DFT results

GGA-PBE run on Br5Cs2Pd (space group I4/mmm), compare: elements finished: DFT-PBE atomic volume = 40.33 Å³/atom, PBE formation energy = -1.122 eV per atom
GGA-PBE run on α-yttrium dicarbide, compare: mixture finished: DFT-PBE atomic volume = 13.96 Å³/atom, PBE formation energy = -0.213 eV per atom [observed: volume 13.95 Å³/atom (diffraction), formation enthalpy -98.01 kJ/mol (High-temperature mass spectrometry of De Maria et al.)]